Computed values

## Fe₂Ir₃Zn (#123)
DFT (r2SCAN) results
theoretical fundamental gap including spin–orbit effects: 0.00 eV

## EuI₃ (#63)
r2SCAN+rVV10 results
theoretical fundamental gap including spin–orbit effects: 0.00 eV

## Pd₄Cu₃Sb₂ (#12)
DFT (r2SCAN) results
theoretical fundamental gap including spin–orbit effects: 0.00 eV

## CaHf₁₅O₃₁ (#1)
hybrid DFT (HSE06) results
theoretical fundamental gap including spin–orbit effects: 5.10 eV

## Au₄Ga₃Sb₃ (#156)
hybrid DFT (HSE06) results
theoretical fundamental gap including spin–orbit effects: 0.00 eV

## Ba₃Bi₄ (#63)
hybrid DFT (HSE06) results
theoretical fundamental gap including spin–orbit effects: 0.00 eV

## Sr₀.₁₂₅Ca₀.₈₇₅SiO₃ (#2), random substitutional alloy
hybrid DFT (HSE06) results
theoretical fundamental gap including spin–orbit effects: 6.52 eV
theoretical band gap bowing parameter: 0.24 eV

## LaPt4B (P6/mmm)
DFT (r2SCAN) results
theoretical fundamental gap including spin–orbit effects: 0.00 eV

## Ca₂TaIr₄Ge₃ (#115)
DFT (r2SCAN) results
theoretical fundamental gap including spin–orbit effects: 0.00 eV

## CuZnGaS₃ (#20), temperature: 300, carriers: electrons, doping: 19
r2SCAN's bands with HSE06's correction to the gap (with spin-orbit coupling) results
theoretical fundamental gap including spin–orbit effects: 2.37 eV

## Ca₀.₅Ba₀.₅MoO₄ (#88), random substitutional alloy
hybrid DFT (HSE06) results
theoretical fundamental gap including spin–orbit effects: 5.21 eV
theoretical band gap bowing parameter: 0.09 eV

## Sr2CrReO6 (Fm-3m)
r2SCAN+U results
theoretical fundamental gap including spin–orbit effects: 0.00 eV
measured: Sr2CrReO6 (Fm-3m): band gap = 0.21 eV (film, optical absorption and electrical transport)

## Ta₃InC (#63)
DFT (r2SCAN) results
theoretical fundamental gap including spin–orbit effects: 0.00 eV

## Sr₂Pt₄SnAs₃ (#115)
DFT (r2SCAN) results
theoretical fundamental gap including spin–orbit effects: 0.00 eV

## Sc₄IrZn₂Ga (#166)
DFT (r2SCAN) results
theoretical fundamental gap including spin–orbit effects: 0.00 eV

## KSrPtO₃ (#12)
DFT (r2SCAN) results
theoretical fundamental gap including spin–orbit effects: 0.00 eV